Simulation summary

- Sr₃MnTiO₇ [I4mm], at 600 K: r2SCAN+U phonon frequency below which 50% of the heat is carried 90 cm-1, phonon frequency below which 90% of the heat is carried 386 cm-1
- TaZn2Al [P4/mmm]: DFT (r2SCAN) calculated energy band gap 0.0 eV
- ordered Ta₀.₅Nb₀.₅Ir₃ [P4/mmm]: DFT (r2SCAN) 5d-projected electron count per Ta site in the occupied bands 3.8, centre of gravity of the occupied Ta 5d states with respect to the Fermi energy -3.93 eV, 4d-projected electron count per Nb site in the occupied bands 4.1, centre of gravity of the occupied Nb 4d states with respect to the Fermi energy -3.83 eV, 5d-projected electron count per Ir site in the occupied bands 7.9, centre of gravity of the occupied Ir 5d states with respect to the Fermi energy -3.65 eV
- ordered Sr₂CaSn₀.₅Ge₀.₅Se₄ [C2/m]: DFT-PBEsol (remark: doubtful) orientationally averaged effective hole mass (harmonic average) 0.763 m0
- ZnTe (zinc telluride) [P6₄22], (10-11)-oriented surface: r2SCAN+rVV10 surface formation energy 0.5 J m-2; vs experimental value: ZnTe (F-43m): surface energy 0.56 J/m² ((110) face, fracture energy, fracture experiments)
- ErSCl [Pmmn], at 600 K: r2SCAN+rVV10 phonon frequency at 50% of cumulative κ_lat (grain size 100 nm) 55 cm-1, phonon frequency at 90% of cumulative κ_lat (grain size 100 nm) 208 cm-1
- Nd₄O₄Se₃ [Amm2]: hybrid DFT (HSE06) (remark: 4f levels left out) calculated smallest direct band-gap energy Eg,dir 2.23 eV; vs experimental value: band gap 1.87 eV (diffuse reflectance)
- TiPdGe [Pnma], electrons in the conduction band: r2SCAN+SOC (remark: The undoped crystal's own electrons and holes change the coefficient by 10 μV/K or more up to 10²⁰ per cm³ at 300 K, up to 10²¹ at 600 K and up to 10²¹ at 900 K, and the second set's often at heavier doping and lower temperature too. Those values, of which some even have their sign reversed, hang on the overlap, and on giving electrons and holes the same relaxation time. HSE06 gives these bands no gap) S (600 K, doping 1e+18 cm⁻³) 18 μV/K, S (600 K, doping 1e+19 cm⁻³) 16 μV/K, S (600 K, doping 1e+20 cm⁻³) 3 μV/K, S (600 K, doping 1e+21 cm⁻³) -66 μV/K
- Ca₄SnTe₅ [I4/mmm], at 4.5 GPa: DFT (r2SCAN) change in cell volume -8.705 %
- CrWF₆ [R-3]: r2SCAN+U convex hull distance ΔE_hull 0.0 meV per atom, density 5.62 g/cm³
- GdVO4 [I41/amd]: r2SCAN+U, with HSE06's ε∞ ω_max(Γ) with LO–TO splitting 969 cm-1, largest principal refractive index 2.08
- I41/a SrMoO4(001) on F-43m SiGe(110): r2SCAN+rVV10 with HSE06 band edges valence band offset Ev(film) − Ev(substrate) -4.13 eV, conduction band offset Ec(film) − Ec(substrate) 0.04 eV
- hcp ruthenium [P6₃/mmc], +0.75% uniaxial strain along [11-20]: PBEsol+DMFT largest long-lived d-shell local moment in the paramagnetic state 0.103 μ_B, largest instantaneous d-shell magnetic moment 1.586 μ_B, quasiparticle mass enhancement factor m*/mb 1.189
- SrIrPdSn₂ [P4/nmm]: DFT (r2SCAN) Ir–Sn nearest-neighbor distance 2.64 Å, Pd–Sn nearest-neighbor distance 2.69 Å, Sr–Sn nearest-neighbor distance 3.42 Å
- AgHg₂AlTe₄ [I-42m], at 6 GPa: GW (G0W0@r2SCAN) calculated energy band gap 1.4 eV
- Rb2Mo9S11 [R-3c]: DFT (r2SCAN) resistivity–mean free path product along the worst axis 60.2 ×10⁻¹⁶ Ω m²
- Sr2AgF6 [Cmce]: DFT (r2SCAN) site-projected magnetic moment of Ag 0.58 μ_B
- AlN (000-1)–Ta₂Ni interface: r2SCAN with HSE06 band edges (remark: this method failed its lab check) n-type Schottky barrier 2.37 eV, p-type Schottky barrier 3.24 eV
- cubic LaNiO₃: r2SCAN+U stiffness matrix element C11 370 GPa, stiffness matrix element C12 103 GPa, stiffness matrix element C44 99.8 GPa
- Sr₂LaSnO [P4/mmm]: SevenNet-0 (machine-learned potential) (remark: without LO-TO splitting) highest optical phonon frequency at Γ 236 cm-1
- CuAl₂O₄ (copper aluminate) [I4₁/amd]: DFT (r2SCAN) lattice vibrational free energy at 50 K 81 meV per atom, lattice vibrational free energy at 100 K 80 meV per atom, lattice vibrational free energy at 200 K 74 meV per atom, lattice vibrational free energy at 298 K 63 meV per atom, lattice vibrational free energy at 600 K -6 meV per atom, lattice vibrational free energy at 1000 K -150 meV per atom
- a-AlZnPOx (Al:Zn:P = 60:27:13): r2SCAN+rVV10 (remark: a learned potential made the glass) electronic contribution to the dielectric constant 2.82, static dielectric constant κ 7.77
- Ba₂GaSn₄ [P2₁/m]: DFT (r2SCAN) Bader volume averaged over Ba sites 31.1 Å3, Bader volume averaged over Ga sites 24.2 Å3, Bader volume averaged over Sn sites 38.8 Å3
- Sc₆BiP₂Se₃ [C2/m]: DFT (r2SCAN) L* value 63, a* (CIELAB colour) -1, color parameter b* -2, CIELAB chroma C* 2
- Pt₃PdGe₄ [Pm]: DFT-PBEsol (remark: without LO-TO splitting) highest optical phonon frequency at Γ 249 cm-1
- MoCrIr2 [Pmm2]: DFT (r2SCAN) stiffness matrix element C44 128 GPa, stiffness matrix element C55 137 GPa, stiffness matrix element C66 156 GPa
- C₃I₃N₃ [R-3c], at 3 GPa: HSE06+D3 average volume per atom 19 Å^3/atom
- Ba₂CaH₆ [P-3m1]: DFT (r2SCAN) convex hull distance ΔE_hull 46 meV per atom, cohesive energy (E_coh) 2.84 eV/atom, density 3.66 g/cm³
- orthorhombic CaSO₄ (010)/monoclinic Zn₃Mo₂O₉ (10-2) heterostructure: r2SCAN+rVV10 with HSE06 band edges valence band offset Ev(film) − Ev(substrate) -0.630 eV, conduction band offset Ec(film) − Ec(substrate) 3.18 eV
- Sr₃Fe₂RuO₉ [P-3m1]: hybrid DFT (HSE06) calculated spin-resolved band gap (one channel) 2.80 eV
- monoclinic Ta₂O₅ (100)/α-SeO₂ (100) heterostructure: r2SCAN+rVV10 with HSE06 band edges valence band offset Ev(film) − Ev(substrate) 0.995 eV, conduction band offset Ec(film) − Ec(substrate) 0.665 eV
- LaI (lanthanum monoiodide) [P6₃/mmc]: r2SCAN+rVV10 Bader volume averaged over La sites 29.5 Å3, Bader volume averaged over I sites 36.1 Å3